First-principles data

Crystal  Symmetry  System  measured  Functional  Result
KBiF6  Fm-3m  -  -  r²SCAN  energy of formation -2.37 eV per atom
Lu2TaNbO8  Immm  uniaxially strained by +2.4% along [001], zero transverse strain  -  r²SCAN  mean distance to the nearest neighbour 2.019 Å; shortest distance from Ta to its first shell of neighbours 1.955 Å; longest distance from Ta to its first shell of neighbours 2.048 Å
LuBO3 (lutetium orthoborate)  C2/m  -  -  r²SCAN  electronic permittivity 3.03; lowest optical vibration at Γ 85 cm⁻¹; highest vibration at Γ, with the longitudinal shift 1409 cm⁻¹
BaCoO2  P3121  -  volume 16.62 Å³/atom (diffraction)  GGA-PBE  volume 16.7 Å³ per atom
Sc3GaAlN5  I4mm  -  -  WC  calculated band gap 0.26 eV
tetragonal potassium trifluoromanganate  I4/mcm  -  KMnF3 (Pnma): ordered moment 4.8 μB (for Mn, give or take 0.2, at 10 K, by neutron diffraction, on a powder)  r2SCAN+rVV10  largest atomic moment 4.19 μB; magnetisation 0.00 T; lead of parallel spins over the best other order -51 meV per magnetic atom
GaTeCl  Pnnm  -  -  DD-r2SCANH with spin-orbit coupling  calculated band gap 3.43 eV
K2MgSnS4  P2/m  -  -  r²SCAN  energy of formation -1.21 eV per atom
GaS (gallium monosulfide)  P-6m2  2D slab, 4-layer stack  -  r2SCAN+D3(BJ)  cleavage energy 0.28 J/m²
vacancy-ordered double perovskite Rb2PdBr6  Fm-3m  -  -  HSEsol  net moment 0.00 μB per atom
Rb3LaV2O8  P-3m1  -  -  r²SCAN  net moment 0.00 μB per atom
zinc-blende cadmium(II) telluride  F-43m  -  band gap 1.44 eV (298 K)  GW (G₀W₀@PBE)  calculated band gap 1.48 eV
CrB-type LaGa  Cmcm  -  -  r²SCAN  energy of formation -0.69 eV per atom
B2 FeRh  Pm-3m  -  -  WC  elastic constant C11 290.9 GPa; elastic constant C12 187.0 GPa; elastic constant C44 122.0 GPa; Poisson's ratio (Hill average) 0.327; longitudinal speed of sound in a polycrystal 5.812 km/s; transverse speed of sound in a polycrystal 2.946 km/s
Sc3Ru3SiAs2  P-62m  -  -  r²SCAN  volume 15.8 Å³ per atom
Ce3BC3  P4/mmm  -  -  phonons alone in PBEsol, at 300 K  mean free path of electrons at 300 K 8.7 nm
TiTaC2  P4/mmm  -  -  PET-OMat-S (machine-learned potential)  volume 10.7 Å³ per atom
K2MgCrF6  P42/mmc  -  -  r2SCAN+U  density 3.28 g/cm³; energy above competing phases 40 meV/atom
TaNbSe2Cl2  Pmn2_1  -  -  r²SCAN  calculated band gap 1.01 eV
NaCuF3 (sodium trifluorocuprate)  Ibam  -  -  r²SCAN  energy of formation -2.29 eV per atom
Pt4SbTe7  P3m1  -  -  optB86b-vdW  net moment 0.00 μB per atom
LiMgF3  R3c  -  -  r2SCAN0  calculated band gap 11.62 eV
Ge3SiO8  C2/m  -  -  r²SCAN  density 5.81 g/cm³; energy above competing phases 50 meV/atom; cohesive energy 5.32 eV/atom
LiGaO2 (lithium metagallate)  I-42d  temperature: 300, carriers: electrons, doping: 19  -  r²SCAN  mobility of electrons at 300 K by AMSET along the second-best axis 142 cm²/(V s); share of polar phonons in the pure crystal's scattering of electrons at 300 K 74 %; mobility with 10¹⁹ electrons per cm³ at 300 K by AMSET 77 cm²/(V s); conductivity with 10¹⁹ electrons per cm³ at 300 K by AMSET 123 S/cm; peak figure of merit with electrons at 300 K for an assumed lattice 0.10; electrons' deformation potential 1.9 eV